{"compound": "magnesium aluminum oxide spinel", "system": "uniaxial strain ∥ [111]: +1.5%", "method": "r2SCAN", "calculated smallest direct gap [eV]": 6.087}
{"compound": "KSnF3 (potassium trifluorostannate(II))", "space_group": "P-1", "method": "r2SCAN+rVV10", "volume [Å³/atom]": 17.9, "lab value": "volume = 19.00 Å³/atom (293 K, diffraction)"}
{"compound": "La2Pt4CuP3", "space_group": "P-4m2", "method": "r2SCAN", "permittivity at 633 nm (ε1)": 7.3, "permittivity at 633 nm (ε2)": 16}
{"compound": "Ru2GaSn", "space_group": "P4/mmm", "method": "r2SCAN", "absorption of a small sphere in water (400 to 700 nm) [μm²/μm³]": 14, "absorption of a small sphere in water (700 to 1350 nm) [μm²/μm³]": 11}
{"compound": "MoTiAl2", "space_group": "P4/mmm", "method": "PBEsol", "density of states within about 0.2 eV of the Fermi level [states/eV per atom]": 0.606, "mean Fermi velocity [10⁵ m/s]": 3.906}
{"compound": "Al4AsP3", "space_group": "P63mc", "method": "HSE06", "calculated least direct gap [eV]": 2.45, "calculated band gap with spin-orbit coupling [eV]": 2.40}
{"compound": "BaInGe", "space_group": "P3m1", "method": "r2SCAN", "permittivity at 633 nm (ε1)": 6.0, "permittivity at 633 nm (ε2)": 17}
{"compound": "orthorhombic antimony(III) selenide", "space_group": "Pnma", "system": "Ge at the Sb position, Wyckoff position 4c at (0.36, 0.25, 0.96)", "method": "r2SCAN+rVV10 with HSE06 band edges", "transition level above valence band (+1/-1) [eV]": 0.41, "transition level below conduction band (+1/-1) [eV]": 1.00}
{"compound": "Ba3Mn2NbO9", "space_group": "C2/m", "method": "r2SCAN+U", "mean Bader basin volume (Ba) [Å³]": 20.3, "mean Bader basin volume (Mn) [Å³]": 7.5, "mean Bader basin volume (Nb) [Å³]": 8.8, "mean Bader basin volume (O) [Å³]": 12.1}
{"compound": "NbGe", "space_group": "P213", "method": "HSE06", "calculated band gap [eV]": 0.00}
{"compound": "LiAg3HfTe4", "space_group": "P-43m", "method": "PBEsol", "hole mass (harmonic mean over directions) [m_e]": 0.421, "shear modulus (Hill average) [GPa]": 11.74, "Young's modulus (Hill average) [GPa]": 31.52, "elastic constant C11 [GPa]": 52.14, "elastic constant C12 [GPa]": 24.06}
{"compound": "amorphous silicon aluminum zirconium oxynitride (Si0.56Al0.22Zr0.22O1.328N0.375)", "method": "r2SCAN+rVV10", "remark": "a learned potential made the glass", "Cahill-Pohl minimum thermal conductivity at 300 K [W/(m K)]": 1.2, "Cahill-Pohl minimum thermal conductivity at high temperature [W/(m K)]": 1.5, "longitudinal speed of sound [km/s]": 6.57, "transverse speed of sound [km/s]": 3.70}
{"compound": "Ca3Al2O6 (tricalcium aluminate)", "space_group": "I4/mmm", "system": "Al-site vacancy", "method": "r2SCAN with HSE06 band edges", "emission width at 300 K (electron capture at charge -2) [eV]": 0.76}
{"compound": "CsFeMoO5", "space_group": "P31", "method": "HSE06", "calculated least direct gap [eV]": 4.37}
{"compound": "InAlGaAs2Sb", "space_group": "Cm", "method": "r2SCAN", "mean distance from Ga to its 4 nearest neighbours [Å]": 2.557, "mean distance from Al to its 4 nearest neighbours [Å]": 2.553}
{"compound": "DyCuOSe", "space_group": "P4/nmm", "system": "free carriers (electrons)", "method": "HSE06", "Seebeck coefficient at 600 K (doping 1e+18 per cm³) [μV/K]": -413, "Seebeck coefficient at 600 K (doping 1e+19 per cm³) [μV/K]": -223, "Seebeck coefficient at 600 K (doping 1e+20 per cm³) [μV/K]": -81}
{"compound": "Y2CuGe4O12", "space_group": "P-1", "method": "r2SCAN", "remark": "without scattering by spins", "lattice thermal conductivity along a at 300 K by the Boltzmann equation in r2SCAN [W/(m K)]": 3.95, "lattice thermal conductivity along b at 300 K by the Boltzmann equation in r2SCAN [W/(m K)]": 3.84, "lattice thermal conductivity along c at 300 K by the Boltzmann equation in r2SCAN [W/(m K)]": 3.82, "mean lattice thermal conductivity with one isotope of each element at 300 K by the Boltzmann equation in r2SCAN [W/(m K)]": 4.09, "lattice thermal conductivity in its best direction at 300 K by the Boltzmann equation in r2SCAN [W/(m K)]": 4.73}
{"compound": "ferroelectric CDA", "system": "holes", "method": "HSE06 + SOC", "remark": "The holes are so heavy that they may hop rather than move in bands, which the calculation assumes", "highest power factor over relaxation time (300 K) [×10¹⁰ W/(m K² s)]": 6.3, "highest power factor over relaxation time (600 K) [×10¹⁰ W/(m K² s)]": 7.0, "highest power factor over relaxation time (900 K) [×10¹⁰ W/(m K² s)]": 6.6}
{"compound": "La4PAsSb2", "space_group": "P2/m", "method": "HSE06", "lowest optical phonon at the zone centre (negative if imaginary) [cm⁻¹]": 70.64}
{"compound": "GeSi7(110) surface", "space_group": "P-43m", "system": "outermost layer 4 Si, subsurface GeSi3, from the bulk band edges", "method": "r2SCAN", "surface electron affinity [eV]": 4.65}
{"compound": "Mo3Sn on amorphous ZrO2", "method": "r2SCAN", "remark": "a learned potential made the glass", "work function of the parted electrode [eV]": 4.26, "unrelaxed work of separation [J/m²]": 1.07}
{"compound": "Ba2Ta2O7", "space_group": "Cmcm", "method": "the Bethe-Salpeter equation (on r2SCAN's bands, from G0W0's gap)", "calculated photon energy of the first bright exciton (counted from G0W0's gap) [eV]": 4.86}
{"compound": "WC-type zirconium monotelluride", "system": "uniaxial strain ∥ [11-20]: -0.75%", "method": "LAK", "volume [Å³/atom]": 25.1, "lab value": "unstrained ZrTe (P-6m2): volume = 23.68 Å³/atom (diffraction)"}
{"compound": "BaSe3 (barium triselenide)", "space_group": "P4/mbm", "method": "PET-OMat-S+D3(BJ) (machine-learned potential)", "formation energy [eV/atom]": -1.03}
{"compound": "YCuAs2", "space_group": "P4/nmm", "method": "r2SCAN", "volume [Å³/atom]": 18.7, "lab value": "volume = 18.67 Å³/atom (293 K, diffraction)"}
{"compound": "TbPt2Si", "space_group": "Pnma", "method": "r2SCAN", "states at the Fermi level [per eV per atom]": 0.36}
{"compound": "BaSi2", "space_group": "P4332", "system": "+1.2% biaxial strain in the (001) plane", "method": "HSE06", "density [g/cm³]": 4.191, "mean distance to the nearest neighbour [Å]": 2.756, "shortest distance from Ba to its first shell of neighbours [Å]": 3.366, "longest distance from Ba to its first shell of neighbours [Å]": 3.424, "strain normal to the (001) plane [%]": -0.922, "lab value": "unstrained BaSi2 (orthorhombic BaSi2 type, Pnma): density = 3.54 g/cm³"}
{"compound": "RbTl2MoCl8", "space_group": "P2/m", "method": "r2SCAN+U+rVV10", "calculated band gap [eV]": 0.29}
{"compound": "Ca2Ni2Si", "space_group": "Fdd2", "method": "r2SCAN", "absorption of a small sphere in water (400 to 700 nm) [μm²/μm³]": 24, "absorption of a small sphere in water (700 to 1350 nm) [μm²/μm³]": 5.7}
{"compound": "amorphous lanthanum-hafnium-oxygen (18.2 at.% La, 18.2 at.% Hf and 63.6 at.% O)", "system": "Mg at the La position, averaged over sites", "method": "HSE06", "remark": "this method missed its lab check; a learned potential made the glass", "vertical level above valence band (charge 0 to -1) [eV]": 2.72, "vertical level below conduction band (charge 0 to -1) [eV]": 2.62}
{"compound": "Bi3SeCl7", "space_group": "P3m1", "method": "r2SCAN+rVV10", "mean Bader basin volume (Bi) [Å³]": 21.3, "mean Bader basin volume (Se) [Å³]": 34.8, "mean Bader basin volume (Cl) [Å³]": 33.4}
{"compound": "RbTlCaBr6", "space_group": "P-31c", "method": "r2SCAN+rVV10", "quadrupole coupling size (Br) [MHz]": 196, "highest NQR line (Br) [MHz]": 100}